1. BaBiIO$_{6}$ (space group P312, trigonal): r²SCAN V/N 17 Å^3/atom
2. SbGaO$_{3}$ (space group Cm, monoclinic): r²SCAN V/N 13 Å^3/atom
3. HfTiNbSn (space group P4mm, tetragonal): PET-OMat-S (machine-learned potential) V/N 20 Å^3/atom
4. Ca2Mg2Au4AlGa (space group C222): PET-OMat-S (machine-learned potential) V/N 22 Å^3/atom
5. Nb$_{2}$O$_{5}$ (niobium pentoxide) (space group Pmmn, orthorhombic): r²SCAN+rVV10 V/N 14 Å^3/atom [experiment: Nb2O5 (C2/c): volume = 11.91 Å³/atom (diffraction)]
6. MnCoIr$_{6}$ (space group P4/mmm, tetragonal): r²SCAN V/N 14 Å^3/atom
7. TiTeSe (space group P2/m, monoclinic): r²SCAN+rVV10 V/N 25 Å^3/atom
8. WCrRh$_{6}$ (space group P-6m2, hexagonal): r²SCAN V/N 14 Å^3/atom
9. Pt$_{3}$Ni$_{2}$Au (space group P4/mmm, tetragonal), at 10 GPa: r²SCAN (remark: doubtful) V/N 14 Å^3/atom
10. SnGe$_{4}$Se$_{5}$ (space group C2/m, monoclinic): r²SCAN V/N 23 Å^3/atom
11. Zr$_{2}$Mn$_{3}$Ge (space group C2/m, monoclinic): r²SCAN V/N 16 Å^3/atom
12. Zr$_{3}$N (space group R-3c, rhombohedral): r²SCAN V/N 18 Å^3/atom
13. CaZn$_{2}$Sb$_{2}$ (space group P-3m1, trigonal): vdW-DF-cx V/N 25 Å^3/atom [experiment: volume = 25.50 Å³/atom (diffraction)]
14. Y4GaGeTe2 (space group P2/m): r²SCAN+rVV10 V/N 27 Å^3/atom
15. SrCrF$_{4}$ (space group I4/mcm, tetragonal): r²SCAN+U V/N 15 Å^3/atom [experiment: volume = 14.64 Å³/atom (diffraction)]
16. Ba7MnFe6F34 (space group C2/m): r²SCAN+U V/N 15 Å^3/atom [experiment: volume = 15.23 Å³/atom (diffraction)]
17. C$_{12}$H$_{16}$Br$_{2}$CuN$_{4}$O$_{2}$ (space group P-1, triclinic): r²SCAN+rVV10 V/N 10 Å^3/atom [experiment: volume = 10.48 Å³/atom (130 K, diffraction)]
18. NbV$_{2}$Si (space group Ama2, orthorhombic): r²SCAN+SOC V/N 14 Å^3/atom
19. Tl3Ce2MnSe6 (space group C2/m): r²SCAN+rVV10 V/N 28 Å^3/atom
20. Li$_{2}$PbGeS$_{4}$ (space group I-42m, tetragonal): r²SCAN V/N 21 Å^3/atom
21. C6Br4O6Ru2 (space group C2/m): r²SCAN+D3(BJ) V/N 19 Å^3/atom
22. InAs$_{5}$O$_{9}$ (space group P-3, trigonal): r²SCAN+rVV10 V/N 17 Å^3/atom
23. RbPaTe2Cl (space group P21/m): r²SCAN+rVV10 V/N 39 Å^3/atom
24. WP$_{2}$ (tungsten diphosphide) (space group C2/m, monoclinic): GGA-PBEsol V/N 14 Å^3/atom [experiment: volume = 14.60 Å³/atom (diffraction)]